Compound, Space group, Case, Theory, Remark, Calculated band-gap energy [eV], measured
Ta8SeS3, I4mm, -, rev-vdW-DF2, -, 0.0, -
face-centered cubic Rh, -, -1% uniaxial strain along [110], HSE, -, 0.0, "unstrained Rh (Fm-3m): band gap 0 eV (a metal, no gap)"
Ba10Sb4O3, I4/mmm, -, HSE, -, 0.0, -
Ba2AlTaO6, Fm-3m, at 5 GPa, HLE17, -, 3.8, -
Ba3CaSe4, Cmmm, -, SCAN+rVV10, -, 2.2, -
Hf5Te, C2/m, -, GAM, -, 0.0, -
ZrFeSi, Pnma, -, r²SCAN, -, 0.0, -
Ag2SiTe2Se, Cmc21, -, HSE06+D3, -, 1.3, -
NaLi2H3I2ClBr3, P1, -, PBEsol+D3, -, 3.9, -
Ti5GaSb2, I4/mcm, "(101) surface, 4.6 Å film", HSE, -, 0.0, -
Mn2CdHgS3Se, Pm, on the lattice of Zn2CdHgS3Se, HSE, -, 1.4, -
ZnLa2, Cmcm, on the lattice of MgLa2, HSE, -, 0.0, -
Cs2SrMnBr6, P-3m1, -, r2SCAN+U+rVV10, -, 4.0, -
Ba4Hg2AsP3, P1, Cm order with 44% unlike pairs, r2SCAN0, -, 1.6, -
Mg2Zn3S3Te2, R3m, on the lattice of Cd2Zn3S3Te2, optB86b-vdW, -, 0.2, -
CaO2, Cmcm, +1.5% biaxial strain in the (001) plane, r²SCAN, -, 2.8, -
Zr6Ga2Al, P-62m, "(10-10) surface, 13.0 Å film", HSEsol, -, 0.0, -
CaPd2AsP, I4mm, -, HSE, -, 0.0, -
Ra2BiFeO6, Fm-3m, -, HSE, -, 0.9, -
LiHfIrSn, F-43m, -, vdW-DF-cx, -, 1.7, -
Nb10SnPb, C2/m, -, r2SCAN+SOC, -, 0.0, -
SiTeS, P-1, -, HSE, -, 2.5, -
LaAlO3, P-1, -, HSE, -, 6.0, "LaAlO3 (perovskite, R-3c): band gap 5.6 eV"
Er3Al5O12, Ia-3d, -, r2SCANh, 4f levels left out, 6.2, -
Gd3GaO, Pm-3m, -, PBEsol+SOC, -, 0.0, -
HgBe3S2Se2, Pmm2, -, GGA-PBEsol, -, 1.5, -
LiGe2P3, Cc, -, LDA, -, 0.5, -
Mg4La4N4SO3, Cm, +4.5% biaxial strain in the (001) plane, GGA-PBEsol, -, 0.6, -
BaGdAgTe2Se, Cmcm, -, HSE, -, 1.5, -
RaPrCuS3, Cmcm, -, r2SCAN+rVV10, 4f levels left out, 1.4, -
Gd2Ti2O7 pyrochlore, -, -, r²SCAN, -, 3.2, band gap 3.5 eV (cubic pyrochlore)
KAuSe, Cmcm, -, r2SCAN+rVV10, -, 2.2, -